Computed values

At the r2SCAN level, monoclinic La2AgSn2 (space group C2/m, #12) shows a ΔH_f of -0.8 eV atom⁻¹.

According to r2SCAN, a self-trapped hole in Ag2P3 (space group C2/m) (remark: no self-trapped carrier was found) has an energy gain of the trapped state over the delocalized state of 0.00 eV.

At the Boltzmann equation in r2SCAN+rVV10, with Hg's mass set to 112.4 level, HgCd3S4 (space group P-43m) (temperature: 300, mass of: Hg, mass: 112.4) shows a coherence fraction κ_C/(κ_P + κ_C) at 300 K from r2SCAN BTE calculations with one element's mass modified of 4.94 %, a Γ_4ph/Γ_total of heat-carrying phonons at 300 K (r2SCAN, BTE, mass of one element changed) of 45.3 %, a phonon MFP at 50% κ_L accumulation at 300 K from the r2SCAN BTE with the atomic mass of one element modified of 14.2 nm, a lattice thermal conductivity along the a axis at 300 K from the Boltzmann transport equation in r2SCAN with the atomic mass of one element changed of 2.59 W m-1 K-1, a b-axis lattice thermal conductivity at 300 K (BTE, r2SCAN) with the atomic mass of one element changed of 2.59 W m-1 K-1 and a c-axis lattice thermal conductivity at 300 K from the Boltzmann transport equation in r2SCAN with the atomic mass of one element altered of 2.59 W m-1 K-1.

According to r2SCAN, orthorhombic YNi5As2 (space group Immm, #71) has a normalized volume derivative of the magnetic moment, (V/M)(dM/dV) of 3.84.

At the PBEsol level, trigonal CdMg5Se6 (space group P3m1, #156) shows a calculated E_g of 1.7 eV.

According to PBEsol, cubic Mo6GaSb (space group Pm-3, #200) has a DOS near E_F (about ±0.2 eV) of 0.488 states/eV per atom, a Voigt–Reuss–Hill shear modulus of 119.9 GPa, an E_VRH of 308.9 GPa, an elastic stiffness constant C11 of 444.4 GPa, an elastic stiffness constant C12 of 142.8 GPa and an elastic stiffness constant C44 of 102.8 GPa.

According to r2SCAN, rhombohedral Ge3WN6 (space group R-3m, #166) has a calculated E_g of 0.3 eV.

At the r2SCAN+U level, rhombohedral BiNiO3 (space group R-3, #148) shows a J_s of 0.21 T and a spin polarization at E_F of -75 %.

According to HSE06, tetragonal CmOI (space group P4/nmm, #129) has a calculated smallest direct band-gap energy E_g,dir of 4.48 eV and a bandgap calculated with spin–orbit coupling (SOC) of 4.14 eV.

According to r2SCAN+rVV10, orthorhombic Ba2OI2 (space group Ibam, #72) (calculated at 600 K) has a Λ_median of heat-carrying phonons of 3.9 nm, a median group velocity v_g of the heat carriers of 1.5 km s⁻¹ and a median lifetime of the phonons responsible for heat conduction of 2.4 ps.

At the r2SCAN level, orthorhombic Ni3Ge2 (space group Pmma, #51) shows an a-axis plasma energy of 3.9 eV, a plasma frequency along the b axis of 5.3 eV and a c-axis plasma frequency of 3.0 eV.

According to r2SCAN, spinel CoCr2O4 has a magnetic moment of 0.4 μB per atom. Experiment gives it a net moment of 0.0114 μB/atom (the net moment of a conical spiral, on a single crystal).

At the r2SCAN+U level, tetragonal AlTi2O4 (space group I-4, #82) shows a m_e* (∥ ab) of 3.2 m0 and a conduction-band effective mass along c of 1.4 m0.

At the r2SCAN+rVV10 level, Si-H glass (12 at.% H, balance Si, 2.144 g/cc) (remark: a learned potential made the glass; this method failed its lab check; its conductivities tend to be low) shows an AF thermal conductivity at 600 K of 0.662 W m-1 K-1.

According to r2SCAN+rVV10, Si0.37Ti0.32Nb0.31O2.155 glass (remark: a learned potential made the glass) has a mass per unit volume of 3.427 g/cm³, a Young's modulus of 67.801 GPa, a mean coordination of the cations of 4.781, a mean nearest-neighbour bond distance of 1.821 Å and a formation energy per atom of -2.999 eV atom⁻¹.

According to r2SCAN+rVV10, tetragonal BaMg6Bi4 (space group I4/mmm, #139) has a worst-axis resistivity scaling figure of merit ρ_0 × λ of 30.4 ×10⁻¹⁶ Ω m².

According to r2SCAN, BaMgAg2Ga (space group Imm2) has a density of states at the Fermi level of 0.55 per eV per atom.

At the r2SCAN+U level, triclinic NiMn3Cr2(PO4)6 (space group P1, #1) shows a Pugh's ratio B/G of 2.93, a compressional wave velocity of 7.84 km s⁻¹, a shear wave velocity of 3.80 km s⁻¹, a mean sound speed of 4.27 km s⁻¹, a Debye temperature θ_D of 562 K and a minimum lattice contribution to the thermal conductivity of 1.7 W m-1 K-1.

At the r2SCAN+rVV10 shifted to the HSE06 gap level, cubic CsK2As (space group Fm-3m, #225) shows a long-wavelength refractive index of 2.53, an ε_∞ of 6.42, a n(589 nm) of 3.24, a threshold energy for direct absorption of 1 per micrometer of 1.77 eV, a calculated onset energy in excess of the band gap E_g of 0.03 eV and a threshold energy for direct absorption of 10 per micrometer of 2.08 eV.

At the r2SCAN level, orthorhombic Hf2N2S (space group Immm, #71) (calculated at 600 K) shows a median group velocity v_g of the heat carriers in the most thermally resistive direction of 2.0 km s⁻¹ and a κ-weighted median phonon lifetime for transport along the least conductive direction of 23 ps.

At the r2SCAN+rVV10 level, Th2GeSe (space group R-3m) shows a magnitude of the Ge quadrupole coupling constant of 7.46 MHz, a highest-frequency Ge NQR line of 1.24 MHz, a V_zz at the Se nucleus of -1.91 ×10²¹ V/m² and a quadrupole asymmetry parameter for selenium of 0.00.

According to r2SCAN, tetragonal Cu2GaTiS4 (space group I-4, #82) (lattice fixed to that of Cu2GaAlS4) has a magnetic moment of 0.1 μB per atom.

According to r2SCAN+rVV10, a film of Fm-3m NaCl(100) on Pca21 CoAsS(010) has an interfacial work of separation of 0.465 J/m², a shortest interatomic distance across the interface of 2.76 Å and a dipole potential step across the interface of -0.807 eV.

According to HSE06, tetragonal CsAgMgTe2 (space group I-4m2, #119) (-1.5% axial strain in the [100] direction) has a calculated E_g (direct) of 2.431 eV.

At the r2SCAN level, orthorhombic V2Rh3Pt3 (space group Pmmm, #47) shows a Drude plasma energy ħΩ_p of 4.88 eV, an rms band velocity at the Fermi level of 3.66 ×10⁵ m/s, a bulk resistivity × electron mean free path of 8.23 ×10⁻¹⁶ Ω m², a minimum unscreened plasma frequency of 4.76 eV, an ω_p,max of 5.02 eV and a resistivity scaling figure of merit ρλ for the best axis of 7.74 ×10⁻¹⁶ Ω m².

At the r2SCAN with HSE06 band edges level, a Si-on-S antisite defect (Si_S) in tetragonal Ga2SiS (space group I-42d, #122) shows a d_FC (electron capture, initial charge state -1) of 0.21 eV, a mean phonon energy ħω for electron capture at q = -1 of 31 meV and a lower-bound estimate of the Huang–Rhys parameter S for electron trapping in charge state -1 of 6.6.

At the r2SCAN level, LaAgSi (space group P63/mmc) shows an optical reflectivity R at 450 nm of 40 %, an optical reflectivity R at 550 nm of 43 %, an optical reflectivity R at 633 nm of 49 % and an optical reflectivity R at 650 nm of 51 %.

At the r2SCAN level, hexagonal Ca4Mg3H14 (space group P-62m, #189) (remark: signs depend on the cell's orientation) shows a second harmonic generation (SHG) coefficient d11 of -0.67 pm/V.

At the PBEsol level, monoclinic Ca2O2Cl3 (space group C2/m, #12) shows a volume per atom of 22 A^3/atom.

According to RPA+ on HSE06's orbitals, As_i migration in corundum Al2O3 (charge state -1) (remark: this method missed its lab check) has an activation energy for 3D migration of 1.38 eV.

According to r2SCAN+U, the (0 1 0) surface plane of monoclinic Cs2Cr(SO4)2·6H2O (space group P21/c, #14) (O-terminated, with H beneath, from the bulk band edges) has a surface electron affinity χ of 1.8 eV.

According to LAK, trigonal WTiSi3C5 (space group P3m1, #156) has a volume per atom of 12 A^3/atom.